hexagonal scandium zinc phosphide (ScZn3P3) (space group P63/mmc) by r2SCAN -> bulk over shear modulus 1.74, longitudinal sound speed 5.95 km/s, transverse sound speed 3.39 km/s, mean sound speed 3.77 km/s, Debye temperature 426 K, minimum lattice thermal conductivity 1.0 W/(m K)
monoclinic Sr2Sn2As2P (space group C2/m) by r2SCAN+rVV10 (remark: metallic, and in good metals electrons carry most of the heat) -> bulk over shear modulus 2.22, longitudinal sound speed 3.89 km/s, transverse sound speed 2.07 km/s, mean sound speed 2.31 km/s, Debye temperature 224 K, minimum lattice thermal conductivity 0.47 W/(m K)
tetragonal intermetallic Sr4Mg3In (space group P4/mmm) by r2SCAN (remark: metallic, and in good metals electrons carry most of the heat) -> bulk over shear modulus 1.59, longitudinal sound speed 3.68 km/s, transverse sound speed 2.15 km/s, mean sound speed 2.39 km/s, Debye temperature 215 K, minimum lattice thermal conductivity 0.41 W/(m K)
monoclinic Ba2Mn(BO3)2 (space group C2/m) by r2SCAN+U -> bulk over shear modulus 2.49, longitudinal sound speed 5.14 km/s, transverse sound speed 2.63 km/s, mean sound speed 2.94 km/s, Debye temperature 372 K, minimum lattice thermal conductivity 1.0 W/(m K)
tetragonal lithium lanthanum tantalum oxide (Li2LaTa2O7) (space group I4/mmm) by r2SCAN (remark: metallic, and in good metals electrons carry most of the heat) -> bulk over shear modulus 1.57, longitudinal sound speed 5.41 km/s, transverse sound speed 3.17 km/s, mean sound speed 3.52 km/s, Debye temperature 458 K, minimum lattice thermal conductivity 1.2 W/(m K)
tetragonal MgCrON (space group P4/mmm) by r2SCAN -> bulk over shear modulus 1.30, longitudinal sound speed 9.26 km/s, transverse sound speed 5.70 km/s, mean sound speed 6.29 km/s, Debye temperature 893 K, minimum lattice thermal conductivity 2.6 W/(m K)
scheelite-type NH4TcO4 by r2SCAN+rVV10 -> bulk over shear modulus 2.61, longitudinal sound speed 3.85 km/s, transverse sound speed 1.94 km/s, mean sound speed 2.17 km/s, Debye temperature 296 K, minimum lattice thermal conductivity 0.90 W/(m K)
tetragonal intermetallic ZrNiIn5 (space group P4/mmm) by r2SCAN (remark: metallic, and in good metals electrons carry most of the heat) -> bulk over shear modulus 3.30, longitudinal sound speed 3.84 km/s, transverse sound speed 1.78 km/s, mean sound speed 2.01 km/s, Debye temperature 216 K, minimum lattice thermal conductivity 0.54 W/(m K)
Fe2Al (space group Cmcm) by r2SCAN (remark: metallic, and in good metals electrons carry most of the heat) -> bulk over shear modulus 2.78, longitudinal sound speed 5.90 km/s, transverse sound speed 2.91 km/s, mean sound speed 3.27 km/s, Debye temperature 420 K, minimum lattice thermal conductivity 1.2 W/(m K)
tetragonal intermetallic Zr6NbAu (space group I4/mmm) by r2SCAN (remark: metallic, and in good metals electrons carry most of the heat) -> bulk over shear modulus 3.05, longitudinal sound speed 4.37 km/s, transverse sound speed 2.09 km/s, mean sound speed 2.35 km/s, Debye temperature 252 K, minimum lattice thermal conductivity 0.62 W/(m K)
hexagonal yttrium nickel silicide (YNi3Si2) (space group P6/mmm) by r2SCAN (remark: metallic, and in good metals electrons carry most of the heat) -> bulk over shear modulus 1.96, longitudinal sound speed 6.54 km/s, transverse sound speed 3.61 km/s, mean sound speed 4.02 km/s, Debye temperature 500 K, minimum lattice thermal conductivity 1.3 W/(m K)
tetragonal intermetallic Mg5ZnSn (space group P4/mmm) by r2SCAN (remark: metallic, and in good metals electrons carry most of the heat) -> bulk over shear modulus 1.93, longitudinal sound speed 4.86 km/s, transverse sound speed 2.69 km/s, mean sound speed 3.00 km/s, Debye temperature 320 K, minimum lattice thermal conductivity 0.73 W/(m K)
monoclinic Rb2C2O4 (rubidium oxalate) (space group P21/c) by r2SCAN -> bulk over shear modulus 2.31, longitudinal sound speed 3.58 km/s, transverse sound speed 1.87 km/s, mean sound speed 2.10 km/s, Debye temperature 244 K, minimum lattice thermal conductivity 0.62 W/(m K)
WNi (space group P21/m) by r2SCAN (remark: metallic, and in good metals electrons carry most of the heat) -> bulk over shear modulus 3.33, longitudinal sound speed 5.06 km/s, transverse sound speed 2.35 km/s, mean sound speed 2.64 km/s, Debye temperature 334 K, minimum lattice thermal conductivity 0.98 W/(m K)
GdTa3O9 (space group Pnma) by r2SCAN -> bulk over shear modulus 1.71, longitudinal sound speed 6.01 km/s, transverse sound speed 3.44 km/s, mean sound speed 3.83 km/s, Debye temperature 501 K, minimum lattice thermal conductivity 1.4 W/(m K)
Sr2GaNbO6 (space group Fm-3m) by r2SCAN -> bulk over shear modulus 1.76, longitudinal sound speed 7.34 km/s, transverse sound speed 4.17 km/s, mean sound speed 4.64 km/s, Debye temperature 598 K, minimum lattice thermal conductivity 1.6 W/(m K)
monoclinic FeTeSe (space group P2/m) by r2SCAN -> bulk over shear modulus 1.69, longitudinal sound speed 3.68 km/s, transverse sound speed 2.12 km/s, mean sound speed 2.35 km/s, Debye temperature 246 K, minimum lattice thermal conductivity 0.54 W/(m K)
monoclinic zirconium molybdenum oxide (ZrMoO4) (space group C2/m) by r2SCAN+U -> bulk over shear modulus 2.32, longitudinal sound speed 7.86 km/s, transverse sound speed 4.11 km/s, mean sound speed 4.60 km/s, Debye temperature 593 K, minimum lattice thermal conductivity 1.7 W/(m K)
tetragonal calcium manganese nickel germanide (Ca2MnNi4Ge3) (space group P-4m2) by r2SCAN (remark: metallic, and in good metals electrons carry most of the heat) -> bulk over shear modulus 2.58, longitudinal sound speed 5.10 km/s, transverse sound speed 2.58 km/s, mean sound speed 2.89 km/s, Debye temperature 341 K, minimum lattice thermal conductivity 0.89 W/(m K)
rhombohedral SnTe (tin(II) telluride) (space group R3m) by r2SCAN+rVV10 -> bulk over shear modulus 1.52, longitudinal sound speed 3.30 km/s, transverse sound speed 1.95 km/s, mean sound speed 2.16 km/s, Debye temperature 203 K, minimum lattice thermal conductivity 0.40 W/(m K) [expt.: SnTe (Fm-3m): longitudinal speed of sound = 3.23 km/s (298 K), transverse speed of sound = 1750 m/s (ultrasonic pulse echo), mean speed of sound = 2.066 km/s (polycrystal, 295 K, ultrasonic pulse-echo), Debye temperature = 130 K (calorimetric, thermodynamic Debye temperature)]
cubic intermetallic Ba12AgAu6 (space group Im-3) by r2SCAN (remark: metallic, and in good metals electrons carry most of the heat) -> bulk over shear modulus 3.35, longitudinal sound speed 1.79 km/s, transverse sound speed 0.83 km/s, mean sound speed 0.93 km/s, Debye temperature 79 K, minimum lattice thermal conductivity 0.16 W/(m K)
orthorhombic intermetallic MgFeSn2 (space group Cmcm) by r2SCAN (remark: metallic, and in good metals electrons carry most of the heat) -> bulk over shear modulus 2.06, longitudinal sound speed 3.98 km/s, transverse sound speed 2.16 km/s, mean sound speed 2.41 km/s, Debye temperature 264 K, minimum lattice thermal conductivity 0.63 W/(m K)
trigonal Nb3TeBr4Cl3 (space group P3m1) by r2SCAN+rVV10 -> bulk over shear modulus 1.68, longitudinal sound speed 3.05 km/s, transverse sound speed 1.76 km/s, mean sound speed 1.95 km/s, Debye temperature 196 K, minimum lattice thermal conductivity 0.41 W/(m K)
monoclinic barium calcium fluoride (Ba2CaF8) (space group Cm) by r2SCAN -> bulk over shear modulus 2.25, longitudinal sound speed 4.38 km/s, transverse sound speed 2.31 km/s, mean sound speed 2.59 km/s, Debye temperature 310 K, minimum lattice thermal conductivity 0.81 W/(m K)
triclinic C4H10BClN2O (space group P-1) by r2SCAN+rVV10 -> bulk over shear modulus 1.71, longitudinal sound speed 3.93 km/s, transverse sound speed 2.25 km/s, mean sound speed 2.50 km/s, Debye temperature 352 K, minimum lattice thermal conductivity 1.0 W/(m K)
rhombohedral ordered CdTe0.5Se0.5 (space group R3m) by r2SCAN+rVV10 -> bulk over shear modulus 3.41, longitudinal sound speed 3.40 km/s, transverse sound speed 1.56 km/s, mean sound speed 1.76 km/s, Debye temperature 166 K, minimum lattice thermal conductivity 0.36 W/(m K)
hexagonal cerium ruthenium boride (CeRu3B2) (space group P6/mmm) by r2SCAN (remark: metallic, and in good metals electrons carry most of the heat) -> bulk over shear modulus 2.16, longitudinal sound speed 6.30 km/s, transverse sound speed 3.37 km/s, mean sound speed 3.76 km/s, Debye temperature 475 K, minimum lattice thermal conductivity 1.3 W/(m K) [expt.: Debye temperature = 251.9 K (calorimetric, T^3 term of low-temperature specific heat)]
orthorhombic intermetallic Ba3SrPd (space group Pmn21) by r2SCAN+rVV10 (remark: metallic, and in good metals electrons carry most of the heat) -> bulk over shear modulus 1.94, longitudinal sound speed 2.39 km/s, transverse sound speed 1.32 km/s, mean sound speed 1.48 km/s, Debye temperature 118 K, minimum lattice thermal conductivity 0.20 W/(m K)
MnPdPtAl (space group F-43m) by r2SCAN (remark: metallic, and in good metals electrons carry most of the heat) -> bulk over shear modulus 5.40, longitudinal sound speed 4.45 km/s, transverse sound speed 1.72 km/s, mean sound speed 1.94 km/s, Debye temperature 237 K, minimum lattice thermal conductivity 0.73 W/(m K)
NaPtAlO4 (space group Imma) by r2SCAN -> bulk over shear modulus 2.42, longitudinal sound speed 5.96 km/s, transverse sound speed 3.08 km/s, mean sound speed 3.44 km/s, Debye temperature 460 K, minimum lattice thermal conductivity 1.4 W/(m K)
tetragonal lanthanum palladium gallium silicide (La2Pd4Ga3Si) (space group P-4m2) by r2SCAN (remark: metallic, and in good metals electrons carry most of the heat) -> bulk over shear modulus 4.72, longitudinal sound speed 4.20 km/s, transverse sound speed 1.71 km/s, mean sound speed 1.93 km/s, Debye temperature 215 K, minimum lattice thermal conductivity 0.59 W/(m K)
tetragonal intermetallic Ca2RhPd (space group P4/mmm) by r2SCAN (remark: metallic, and in good metals electrons carry most of the heat) -> bulk over shear modulus 2.78, longitudinal sound speed 4.17 km/s, transverse sound speed 2.06 km/s, mean sound speed 2.31 km/s, Debye temperature 252 K, minimum lattice thermal conductivity 0.62 W/(m K)